{"formula": "distrontium cerate", "sg": "Pbam", "xc": "r2SCAN", "K/G": 2.07, "P-wave velocity VP [km/s]": 5.56, "shear sound velocity [km/s]": 3.01, "mean sound velocity vm [km/s]": 3.36, "Debye temperature [K]": 395, "amorphous limit of the lattice thermal conductivity [W m-1 K-1]": 1.0}
{"formula": "BaSrPt10", "sg": "Pmmm", "xc": "r2SCAN", "magnitude of the Sr quadrupole coupling constant [MHz]": 50.6, "highest nuclear quadrupole resonance frequency of strontium [MHz]": 8.43}
{"formula": "Ag₂CdSiO₄", "sg": "I4̄2m", "xc": "r2SCAN+rVV10", "electron effective mass [m₀]": 0.29}
{"formula": "HfIn₂", "sg": "P4/mmm", "xc": "HSE06", "average volume per atom [A^3/atom]": 23.7}
{"formula": "La₂Au₄ZnSn", "sg": "P3̄m1", "xc": "r2SCAN", "G [GPa]": 19.2, "modulus of elasticity [GPa]": 53.5, "negative ratio of transverse to axial strain": 0.40, "density [g cm⁻³]": 11.2, "bulk modulus of elasticity [GPa]": 86.2, "A^U": 0.26}
{"formula": "C₇H₇Cl₂CuNO", "sg": "P1̄", "xc": "HSE06", "largest unsigned sphere-projected magnetic moment among copper sites [Bohr magnetons]": 0.70}
{"formula": "Ca₆HfS₈", "sg": "Fm3̄m", "xc": "PET-OMAD-S (machine-learned potential)", "E_form [eV per atom]": -2.11}
{"formula": "SrGeF4", "sg": "P4/nmm", "xc": "r2SCAN+rVV10", "electron effective mass in the ab plane [m₀]": 0.54, "electron mass parallel to the c-axis [m₀]": 27}
{"formula": "manganese(II) sulfide", "sg": "P4₂/mnm", "xc": "PBEsol", "remark": "not the ground state", "average volume per atom [A^3/atom]": 22.1, "experimental value": "MnS (F-43m): volume 21.95 Å³/atom (diffraction)"}
{"formula": "Ba₂SrAu₃", "sg": "P3̄m1", "xc": "r2SCAN", "N(EF) [per eV per atom]": 0.72}
{"formula": "SrMgNi(PO4)2", "sg": "P-1", "xc": "r2SCAN+U", "E_form [eV per atom]": -2.74}
{"formula": "ZrTeS₄", "sg": "P2/m", "xc": "HSE06+D3(BJ)", "calculated band gap [eV]": 1.30}
{"formula": "Li5NbO5", "sg": "C2/c", "case": "at 300 K", "xc": "r2SCAN", "cubic anharmonic force as a percentage of the harmonic force at classical thermal displacements": 18, "four-phonon share of heat-carrying phonon scattering in per cent": 9, "percentage of lattice thermal conductivity from wave-like tunnelling": 20}
{"formula": "Ti₂IrN", "sg": "R3̄m", "xc": "r2SCAN", "bulk modulus [GPa]": 254}
{"formula": "HfTiNbGe", "sg": "P4mm", "xc": "HSE06", "single-crystal elastic constant C13 [GPa]": 97.93, "single-crystal elastic constant C33 [GPa]": 218.4, "single-crystal elastic constant C44 [GPa]": 73.74, "ν_VRH": 0.341, "longitudinal acoustic velocity (polycrystalline average) [km/s]": 4.736, "shear sound speed (polycrystalline) [km/s]": 2.325}
{"formula": "rhombohedral CdCl₂ (0001)/rhombohedral NaTmS₂ (0001)", "xc": "r2SCAN+rVV10", "work of separation per unit area [J m-2]": 0.27, "shortest interfacial contact distance [Å]": 3.06, "potential step due to the interface dipole [eV]": 0.83}
{"formula": "CuGaGe13Si17", "sg": "Pm", "xc": "r2SCAN", "N(EF) [per eV per atom]": 0.10}
{"formula": "Na2P2S6", "sg": "P21/m", "xc": "r2SCAN", "average QTAIM charge of Na [e]": 0.88, "average QTAIM charge of P [e]": 1.69, "average QTAIM charge of S [e]": -0.86}
{"formula": "YPt₂Cu₃", "sg": "P6/mmm", "xc": "r2SCAN", "Bader volume averaged over Y sites [Å3]": 14.9, "Bader volume averaged over Pt sites [Å3]": 19.9, "Bader volume averaged over Cu sites [Å3]": 13.6}
{"formula": "Sr3ZnCoO6", "sg": "C2/c", "case": "at 300 K", "xc": "r2SCAN+U", "lattice thermal conductivity κL of an individual 100 nm crystallite along the a axis [W m-1 K-1]": 3.4, "grain-interior phonon thermal conductivity parallel to b at 100 nm grain size [W m-1 K-1]": 2.5, "intragrain lattice thermal conductivity along c for a grain size of 100 nm [W m-1 K-1]": 3.0}
{"formula": "In₅Cl₉", "sg": "R3̄c", "xc": "r2SCAN+rVV10", "average volume per atom [A^3/atom]": 26.8, "experimental value": "volume 28.01 Å³/atom (diffraction)"}
{"formula": "glaserite-type K₃ScV₂O₈", "xc": "r2SCAN", "static dielectric constant": 12.5}
{"formula": "Nb₆ZnSn", "sg": "Cmmm", "xc": "r2SCAN", "ε2 at 0.5 eV excluding the intraband (Drude) term": 62, "ε2 at 0.75 eV excluding the intraband (Drude) term": 52, "ε2 at 1 eV excluding the intraband (Drude) term": 49, "ε2 at 1.25 eV excluding the intraband (Drude) term": 43, "ε2 at 1.5 eV excluding the intraband (Drude) term": 38, "ε2 at 2 eV excluding the intraband (Drude) term": 31}
{"formula": "La₃Cu₃BiSb₃", "sg": "R3c", "case": "temperature: 900, bands: hse06, carriers: holes, doping: 19", "xc": "phonons at Γ and the response to a field (r2SCAN)", "εs (AMSET input)": 28.5, "effective polar optical phonon energy [meV]": 16}
{"formula": "Hf₆CrSn₂", "sg": "P6̄2m", "xc": "r2SCAN", "remark": "doubtful: two programs disagree under PBEsol", "k (589 nm)": 2.653}
{"formula": "YSb₃S₆", "sg": "P2₁/m", "case": "electrons", "xc": "HSE06 with spin–orbit coupling", "Seebeck coefficient α for a doping density of 1e+18/cm³ at 900 K [uV/K]": -587, "Seebeck coefficient α for a doping density of 1e+19/cm³ at 900 K [uV/K]": -389, "Seebeck coefficient α for a doping density of 1e+20/cm³ at 900 K [uV/K]": -193, "Seebeck coefficient α for a doping density of 1e+21/cm³ at 900 K [uV/K]": -56}
{"formula": "ScPtPd₂", "sg": "P4/mmm", "xc": "rev-vdW-DF2", "remark": "without LO-TO splitting", "maximum zone-center phonon frequency (no LO-TO splitting) [cm⁻¹]": 221}
{"formula": "thallium hexafluoroantimonate", "sg": "C2/m", "case": "biaxial ε∥ = +0.5%, (001) plane", "xc": "LDA", "calculated minimum direct band gap [eV]": 4.236}
{"formula": "MgRhB", "sg": "P6₂22", "xc": "r2SCAN", "Vzz at the Rh nucleus [×10²¹ V/m²]": 5.69, "EFG asymmetry parameter η at the Rh site": 0.19, "Vzz at the B nucleus [×10²¹ V/m²]": 1.30, "EFG asymmetry parameter η at the B site": 0.06, "magnitude of the B quadrupole coupling constant [MHz]": 1.27, "highest nuclear quadrupole resonance frequency of boron [MHz]": 0.637}
{"formula": "Be4TeO7", "sg": "F-43m", "xc": "r2SCAN shifted to the HSE06 gap", "direct-transition absorption onset at α = 10 × 10⁴ cm⁻¹ [eV]": 6.07, "direct contribution to the absorption coefficient at 589 nm [per μm]": 0.00, "ideal solar cell efficiency for a 0.5 μm thick absorber with direct absorption only [%]": 0.0}
{"formula": "NaAgFeCl₅", "sg": "C2/c", "xc": "r2SCAN+U+rVV10", "E above hull [meV atom⁻¹]": 71, "density [g cm⁻³]": 2.93}
{"formula": "MgZnSe₂", "sg": "Pmn2₁", "xc": "r2SCAN+rVV10 shifted to the HSE06 gap", "na(589 nm)": 2.40, "refractive index along the b axis at 589 nm": 2.37, "refractive index nc at 589 nm": 2.38}